First-principles data

Crystal; Symmetry; Case; Method; Calculated energy band gap [eV]; measured
CsSiI3; R3m; -; hybrid DFT (HSE06); 0.71; -
ZrMo2Se4Te2; Cm; +3% (010) biaxial strain, out-of-plane dimension fixed; hybrid DFT (HSE06); 0.00; -
Si3PCl; P21/m; -; hybrid DFT (HSE06); 1.80; -
intermetallic ScHfIrRh; F-43m; -; hybrid DFT (HSE06); 0.00; -
BaCu2GeSe4; P3121; -; r2SCANh; 1.56; band gap = 1.88 eV (powder)
gadolinium copper iodide (GdCuI); C2/m; -; hybrid DFT (HSE06); 0.00; -
beryllium cadmium zinc selenide (BeCdZnSe3); Imm2; -; hybrid DFT (HSE06); 2.52; -
Cs2Pd2NpS4; C2/m; -; hybrid DFT (HSE06); 0.00; -